{"formula": "rock salt RbH", "sg": "Fm-3m, #225", "xc": "PET-OMAD-S (machine-learned potential)", "remark": "doubtful", "mean linear thermal expansion coefficient at 300 K [10⁻⁶/K]": 31.78, "mean Grüneisen parameter at 300 K": 1.069, "heat capacity at constant pressure at 300 K [J/(mol K)]": 39.90, "entropy at 298.15 K [J/(mol K)]": 64.90}
{"formula": "tetragonal YFe2GeP", "sg": "I4mm, #107", "xc": "r2SCAN meta-GGA", "energy above hull [meV/atom]": 137, "cohesive energy [eV/atom]": 4.80, "states at Fermi level [per eV per atom]": 0.45, "unenhanced Sommerfeld coefficient [mJ/(mol K²)]": 5.30, "density [g/cm³]": 6.47}
{"formula": "marcasite FeS2", "case": "under 2 GPa", "xc": "r2SCAN meta-GGA", "lowest optical phonon at the zone centre (negative if imaginary) [cm⁻¹]": 214.1, "mean linear thermal expansion coefficient at 300 K [10⁻⁶/K]": 7.280, "mean Grüneisen parameter at 300 K": 1.440, "heat capacity at constant pressure at 300 K [J/(mol K)]": 60.96, "entropy at 298.15 K [J/(mol K)]": 50.61, "measured": "FeS2 (Pa-3) at ambient pressure: linear thermal expansion coefficient = 9.25 10⁻⁶/K (283 to 338 K, precision X-ray powder diffraction); FeS2 (marcasite, Pnnm) at ambient pressure: heat capacity = 62 J/(mol K), standard entropy = 53.89 J/(mol K) (298.15 K); FeS2 (pyrite, Pa-3) at ambient pressure: Grüneisen parameter = 1.47"}
{"formula": "B2 RhGa", "sg": "Pm-3m", "xc": "PBEsol+DMFT", "electronic heat capacity coefficient γ [mJ/(mol K²)]": 1.594}
{"formula": "hexagonal Ni2Pd6Ag", "sg": "P-6m2, #187", "xc": "r2SCAN meta-GGA", "energy above hull [meV/atom]": 83, "cohesive energy [eV/atom]": 4.04, "states at Fermi level [per eV per atom]": 0.65, "unenhanced Sommerfeld coefficient [mJ/(mol K²)]": 13.86, "density [g/cm³]": 10.88}
{"formula": "orthorhombic Mg2MnO4", "sg": "Cmmm, #65", "xc": "r²SCAN+U", "isochoric heat capacity (50 K) [J/(mol K)]": 5.6, "isochoric heat capacity (100 K) [J/(mol K)]": 28.7, "isochoric heat capacity (200 K) [J/(mol K)]": 88.2, "isochoric heat capacity (298 K) [J/(mol K)]": 123.9, "isochoric heat capacity (600 K) [J/(mol K)]": 158.9, "isochoric heat capacity (1000 K) [J/(mol K)]": 168.7}
{"formula": "hexagonal Ti2NbB6", "sg": "P6/mmm, #191", "xc": "r²SCAN, harmonic", "ratio of the lowest phonon gap's upper edge to its lower (1 if there is no gap) by r2SCAN": 1.31, "zero-point energy by r2SCAN [meV per atom]": 98.8, "vibrational entropy at 298 K by r2SCAN [J/(mol K)]": 92.7}
{"formula": "CdSb2", "sg": "I4122", "xc": "DFT (PBEsol)", "lowest optical phonon at the zone centre (negative if imaginary) [cm⁻¹]": 31.22, "mean linear thermal expansion coefficient at 300 K [10⁻⁶/K]": 6.903, "mean Grüneisen parameter at 300 K": 0.547, "heat capacity at constant pressure at 300 K [J/(mol K)]": 73.44, "entropy at 298.15 K [J/(mol K)]": 143.43}
{"formula": "C16 Zr2Ni", "sg": "I4/mcm", "case": "+0.75% uniaxial strain along [110]", "xc": "PBEsol+DMFT", "electronic heat capacity coefficient γ [mJ/(mol K²)]": 8.262, "measured": "unstrained Zr2Ni (CuAl2 type, I4/mcm): Sommerfeld coefficient = 14.55 mJ/(mol K²)"}
{"formula": "Pb-substituted PtSn (3 of 10 Sn sites)", "xc": "r2SCAN meta-GGA", "volume change on forming from the elements [%]": -4.90, "heat of formation [eV/atom]": -0.560, "energy above competing phases [eV/atom]": 0.00022}
{"formula": "AlB2-type NbB2", "sg": "P6/mmm", "case": "+3% shear strain between [11-20] and [0001]", "xc": "PBEsol+DMFT", "electronic heat capacity coefficient γ [mJ/(mol K²)]": 2.556, "measured": "unstrained NbB2 (P6/mmm): Sommerfeld coefficient = 2.361 mJ/(mol K²)"}
{"formula": "zinc blende ZnTe", "xc": "r²SCAN+rVV10, harmonic, at constant volume", "harmonic heat capacity at 298 K by r2SCAN [J/(mol K)]": 48.0, "measured": "heat capacity = 11.876 cal/(mol K) (298 K)"}
{"formula": "amorphous 78.5SiO2–10.5La2O3–11SrO (mol%)", "xc": "r²SCAN+rVV10", "remark": "a learned potential made the glass", "vibrational entropy at 300 K [k_B per atom]": 2.07, "zero-point energy [meV/atom]": 90.9}
{"formula": "tetragonal TaMnRh2", "sg": "I4/mmm, #139", "xc": "r2SCAN meta-GGA", "energy above hull [meV/atom]": 0.0, "cohesive energy [eV/atom]": 6.08, "states at Fermi level [per eV per atom]": 0.21, "unenhanced Sommerfeld coefficient [mJ/(mol K²)]": 2.00, "density [g/cm³]": 12.32, "formation energy with spin-orbit coupling [eV/atom]": -0.564}
{"formula": "Hf2PdH2", "sg": "I4/mmm", "xc": "r2SCAN meta-GGA", "energy above hull [meV/atom]": 51, "cohesive energy [eV/atom]": 4.85, "states at Fermi level [per eV per atom]": 0.71, "unenhanced Sommerfeld coefficient [mJ/(mol K²)]": 8.35, "density [g/cm³]": 12.4, "formation energy with spin-orbit coupling [eV/atom]": -0.554}
{"formula": "tetragonal FeRuSi2", "sg": "P4/mmm, #123", "xc": "r2SCAN meta-GGA", "energy above hull [meV/atom]": 60, "cohesive energy [eV/atom]": 5.49, "states at Fermi level [per eV per atom]": 0.18, "unenhanced Sommerfeld coefficient [mJ/(mol K²)]": 1.72, "density [g/cm³]": 7.79}
{"formula": "Ta15W", "sg": "Pm-3m", "xc": "r2SCAN meta-GGA", "energy above hull [meV/atom]": 13, "cohesive energy [eV/atom]": 7.97, "states at Fermi level [per eV per atom]": 1.20, "unenhanced Sommerfeld coefficient [mJ/(mol K²)]": 45.1, "density [g/cm³]": 16.82, "formation energy with spin-orbit coupling [eV/atom]": -0.010}
{"formula": "Y4Al2O9", "sg": "P21/c", "xc": "r²SCAN, harmonic", "vibrational entropy at 298 K by r2SCAN [J/(mol K)]": 279, "highest phonon at Γ without the LO shift by r2SCAN [cm⁻¹]": 901, "most imaginary phonon (negative, or 0 if there is none) by r2SCAN [cm⁻¹]": 0, "lowest optical phonon at Γ (negative if imaginary) by r2SCAN [cm⁻¹]": 75, "mean phonon frequency by r2SCAN [cm⁻¹]": 378, "zero-point energy by r2SCAN [meV per atom]": 70.2}
{"formula": "tetragonal Ag2CdSiTe4", "sg": "I-42m, #121", "xc": "r²SCAN+rVV10, harmonic", "ratio of the lowest phonon gap's upper edge to its lower (1 if there is no gap) by r2SCAN": 2.05, "zero-point energy by r2SCAN [meV per atom]": 23.2, "vibrational entropy at 298 K by r2SCAN [J/(mol K)]": 361.6}
{"formula": "ZnIn2Se2S2", "sg": "P1", "xc": "r²SCAN+rVV10", "vibrational entropy (50 K) [J/(mol K)]": 36.4, "vibrational entropy (100 K) [J/(mol K)]": 93.8, "vibrational entropy (200 K) [J/(mol K)]": 184.8, "vibrational entropy (298 K) [J/(mol K)]": 247.8, "vibrational entropy (600 K) [J/(mol K)]": 365.4, "vibrational entropy (1000 K) [J/(mol K)]": 453.6}
{"formula": "La6Ir3As", "sg": "P21/m", "xc": "r2SCAN meta-GGA", "energy above hull [meV/atom]": 26, "cohesive energy [eV/atom]": 5.71, "states at Fermi level [per eV per atom]": 0.56, "unenhanced Sommerfeld coefficient [mJ/(mol K²)]": 13.3, "density [g/cm³]": 8.35, "formation energy with spin-orbit coupling [eV/atom]": -0.900}
{"formula": "cubic ScNiRuGa", "sg": "F-43m, #216", "xc": "r2SCAN meta-GGA", "energy above hull [meV/atom]": 0.0, "cohesive energy [eV/atom]": 5.02, "states at Fermi level [per eV per atom]": 0.22, "unenhanced Sommerfeld coefficient [mJ/(mol K²)]": 2.04, "density [g/cm³]": 8.08}
{"formula": "BaVN2", "sg": "Cmce", "xc": "r2SCAN meta-GGA", "isochoric heat capacity (50 K) [J/(mol K)]": 19.6, "isochoric heat capacity (100 K) [J/(mol K)]": 39.6, "isochoric heat capacity (200 K) [J/(mol K)]": 64.0, "isochoric heat capacity (298 K) [J/(mol K)]": 77.6, "isochoric heat capacity (600 K) [J/(mol K)]": 92.4, "isochoric heat capacity (1000 K) [J/(mol K)]": 96.8}
{"formula": "orthorhombic ZrRhIrPt", "sg": "Pmmm, #47", "xc": "r2SCAN meta-GGA", "energy above hull [meV/atom]": 12, "cohesive energy [eV/atom]": 6.89, "states at Fermi level [per eV per atom]": 0.50, "unenhanced Sommerfeld coefficient [mJ/(mol K²)]": 4.76, "density [g/cm³]": 15.5, "formation energy with spin-orbit coupling [eV/atom]": -0.896}